DFT results

amorphous As5Ge15Sb7Se73; r2SCAN with HSE06's shift (remark: a learned potential made the glass); refractive index at 1550 nm 2.705
NaMnC3N3 (R-3, rhombohedral); r2SCAN; distance to the next valence band of its spin 0.10 eV
HfZr2S3Se3 (R3); r2SCAN; calculated smallest direct gap 1.597 eV
Sn2Pb4SiO8 (I-4m2); r2SCAN+rVV10 (remark: doubtful: the cell and its end members may not have kept one structure); energy of mixing from Sn6SiO8 and Pb6SiO8 in the F-43m structure -14.10 meV/atom
Ho2O2S (P-3m1), (10-10) surface, ending in half a plane of S over HoO; r2SCAN; surface energy 1.37 J/m2
LaAu5Zn (I-4m2); r2SCAN; volume 19.6 Å³/atom
Ir2SiO7 (P2); r2SCAN+rVV10; energy above competing phases 77 meV/atom; cohesive energy 5.43 eV/atom; states at Fermi level 0.35 per eV per atom
In2TeS (Pmn21, orthorhombic), +1% axial strain in the [001] direction; r2SCAN; lowest optical phonon at the zone centre (negative if imaginary) 35.00 cm⁻¹; mean electronic relative permittivity 10.02; long-wavelength refractive index (mean over directions) 3.165
InMgAg2F7 weberite; HSE06; electronic permittivity 2.34; refractive index 1.53; birefringence 0.022; reflectance below the gap 0.044; electronic polarisability 11.4 Å³ per formula unit
C12H10Br2HgN2 (P-1); r2SCAN+rVV10; mean Bader basin volume (N) 13.2 Å³; mean Bader basin volume (H) 6.2 Å³; mean Bader basin volume (Hg) 22.7 Å³; mean Bader basin volume (C) 10.4 Å³; mean Bader basin volume (Br) 38.2 Å³
NbTiHf2C4 (P2/m, monoclinic); r2SCAN; interband ε2 (0.5 eV) 9.5; interband ε2 (0.75 eV) 7.1; interband ε2 (1 eV) 6.7; interband ε2 (1.25 eV) 6.7; interband ε2 (1.5 eV) 6.8; interband ε2 (2 eV) 11
BiAu5Ca6 (Cmmm, orthorhombic); r2SCAN; unscreened plasma energy of free electrons 3.97 eV; least unscreened plasma energy over polarisations 3.37 eV; lowest plasmon 11.22 eV; plasmonic quality −ε1/ε2 at 633 nm 0.76; sunlight absorbed by an opaque piece 38 %; daylight through a 10 nm film 41 %
naquite (FeSi), external pressure of 8 GPa; r2SCAN; calculated smallest direct gap 0.329 eV; vs lab value: FeSi (cubic FeSi (B20), P213) at ambient pressure: smallest direct gap 0.07 eV (single crystal, 7 K, spectroscopic ellipsometry)
amorphous Ge15Sb54Se31; r2SCAN+rVV10 (remark: a learned potential made the glass; this method failed its lab check; its conductivities tend to be low); Allen-Feldman thermal conductivity (600 K) 0.163 W/(m K)
Sm2O3 (C2/m, monoclinic); RPBE; formation energy -3.21 eV/atom; vs lab value: formation enthalpy -1823.6 kJ/mol (monoclinic, 298 K)
Te2Se (P63mc, hexagonal), S_Se center, optimal growth conditions for forming the defect; r2SCAN+rVV10 with HSE06 band edges; formation energy with Fermi level in mid gap 0.12 eV